Calculated properties

r²SCAN+rVV10 run on delta-GaSe [P63mc] finished: formation energy = -0.68 eV/atom [observed: GaSe (P-6m2): formation enthalpy = -159 kJ/mol (298 K)]